formula	space group	case	theory	result	expt.
ScMg4Rh6P6	Im-3m	-	a learned potential, at 300 K with vibrations, on a structure that the potential relaxed and DFT didn't	volume at 300 K with vibrations by a learned potential 15.05 Å³ per atom	-
HoNa5Te4	I4_1/amd	-	DFT (PBE)	density 3.53 g/cm³	-
Nb$_2$ZrC$_3$	No. 164	-	DFT-LDA	volume 11.5 Å³/atom	-
1T-GeI$_2$	-	-	r2SCAN+D4	density-of-states mass of the electrons 0.45 mₑ; electrons' least distance to the next band, among the states near their edge 0.40 eV; electron mass in the lightest direction 0.25 mₑ; electron mass in the heaviest direction 1.77 mₑ; electrons' distance to the next band at their edge 0.46 eV; density-of-states mass of the holes 5.39 mₑ	-
Mg-doped (10^17 cm⁻³) GaN alloyed with 25% AlN and grown at 1050 °C with an anion share of 1	-	-	VASP (PBEsol with hybrid band edges)	acceptor level 0.702 eV	-
NaCl-type BaS	-	(001) plane strained biaxially by -1%	DFT (PBEsol)	calculated smallest direct gap 2.064 eV	unstrained BaS (NaCl structure, Fm-3m): smallest direct gap = 3.94 eV (2 K, at X)
Fe	No. 229	-	DFT-LDA	volume 10.4 Å³/atom	volume = 11.84 Å³/atom (diffraction)
cubic CdTe	-	-	DFT (PBEsol)	energy relative to the wurtzite structure -4.01 meV/atom	-
Ba3Au2O6	C2/m	-	DFT (r2SCAN)	energy of formation -1.72 eV/atom	-
hexagonal close-packed Ti	-	-2.4% biaxial strain parallel to (0001), zero out-of-plane strain	DFT (r2SCAN)	density of states within about 0.2 eV of the Fermi level 0.869 states/eV per atom; Drude plasma energy (mean over directions) 3.960 eV; Drude plasma energy (in the basal plane) 3.836 eV; Drude plasma energy (along c) 4.196 eV; resistivity times mean free path, ρλ (mean over directions) 11.99 10⁻¹⁶ Ω m²; resistivity times mean free path, ρλ (in the basal plane) 13.38 10⁻¹⁶ Ω m²	unstrained Ti (P63/mmc): plasma energy = 2.52 eV (Drude fit by eye to infrared optical constants)
NbHfYO$_6$	No. 2	-	DFT (PBE)	density 6.92 g/cm³; cohesive energy 7.25 eV/atom	-
Sb$_6$O$_{13}$	No. 8	-	r2SCAN+D3	volume 14.6 Å³/atom	-
YLiF$_4$	No. 125	-	DFT (r2SCAN)	energy of formation -4.05 eV/atom	-
wurtzite ZnS	-	uniaxial strain ε = -1% along [0001]	PET-OMat-S (machine-learned potential)	lowest optical phonon at the zone centre (negative if imaginary) 75.34 cm⁻¹	-
TaTlO$_2$I$_2$	No. 38	-	r2SCAN+rVV10	density 7.34 g/cm³; cohesive energy 4.90 eV/atom	-
scheelite-type ReNaO$_4$	-	-	DFT (r2SCAN)	electronic permittivity by r2SCAN 2.78	-